DFT results

r²SCAN run on LaScFe₂Ge₂C [Cm] finished: first-neighbor distance r(Fe–C) = 1.82 Å, first-neighbor distance r(Fe–Ge) = 2.36 Å, first-neighbor distance r(Sc–C) = 2.47 Å, first-neighbor distance r(La–C) = 2.76 Å
r2SCAN+rVV10 run on C₂₆H₃₄Ag₂N₁₀O₆ [P1̄] finished: C44 = 4.0 GPa, C55 = 5.8 GPa, C66 = 10.3 GPa, C14 = 0.4 GPa, C15 = -10.7 GPa, C16 = -1.9 GPa
r²SCAN run on alpha-Al2O3 [R-3c], C on O's site next to Si on Al's site (remark: the host may rearrange around C_O–Si_Al(+7); C_O–Si_Al(+7) may not be converged; C_O–Si_Al(+5) has rearranged away from the named sites; C_O–Si_Al(+5) may not be converged; the host may rearrange around C_O–Si_Al(+5)) finished: (7+/5+) thermodynamic transition level above the valence band edge = -0.35 eV
r²SCAN run on Sr₂Mg₆Al₃ [P6̄2m] finished: first-neighbor distance r(Mg–Al) = 2.79 Å, first-neighbor distance r(Sr–Mg) = 3.53 Å
HSE run on C₈H₁₂MgN₂O₈ [P2₁/c] finished: calculated direct band gap = 5.74 eV, calculated SOC-corrected band gap = 5.71 eV
B3LYP run on magnesium aluminium oxide spinel [Fd3̄m] (remark: without LO-TO splitting) finished: highest optical phonon frequency at Γ = 766 cm⁻¹ [experimental value: highest zone-centre phonon 782 cm⁻¹ (cubic spinel, single crystal, Raman spectroscopy)]
r2SCAN+U run on Fe38O39 [P-1] finished: energy above the convex hull = 26 meV/atom, mass per unit volume = 5.77 g/cc
r2SCAN+rVV10 run on C8H8N4O2 [P-1] finished: mean Bader effective charge QB of C = 0.43 e, mean Bader effective charge QB of H = 0.30 e, mean Bader effective charge QB of O = -1.27 e, mean Bader effective charge QB of N = -0.82 e